DFT results

With r2SCAN+rVV10, we obtain for ScSeBr [Pmmn] a bulk modulus of 29 GPa. Calculations on YMn2Co3 [P6/mmm] with r2SCAN yield a bulk modulus of 121 GPa. With r2SCAN, we obtain for MgNbIrZn [F-43m] a bulk modulus of 168 GPa. With RPBE, we obtain for bcc vanadium a bulk modulus of 173 GPa. As measured, V (Im-3m) has a bulk modulus of 158.9 GPa (X-ray diffraction in a diamond anvil cell). Calculations on Hf3Rh2Pt [P4/mmm, tetragonal] with PET-MAD-S 1.6 (machine-learned potential) yield a bulk modulus of 159 GPa. Calculations on Na2CaPd2 [Pnma] with r2SCAN yield a bulk modulus of 31 GPa. With r2SCAN, we obtain for Li2TiO2 [P31m, trigonal] a bulk modulus of 108 GPa. Calculations on Ba2SbI [R-3m, rhombohedral] with r2SCAN+rVV10 yield a bulk modulus of 24 GPa. With PBEsol, we obtain for Be3Zn3Se5Te [P3m1, trigonal] a bulk modulus of 67 GPa. Calculations on Tb2Al3Si2 [C2/m] with r2SCAN yield a bulk modulus of 93 GPa. Calculations on Ca2YAgSe4 [P2/m, monoclinic] with r2SCAN+rVV10 yield a bulk modulus of 61 GPa. With r2SCAN, we obtain for WSi [P2_13, cubic] a bulk modulus of 249 GPa.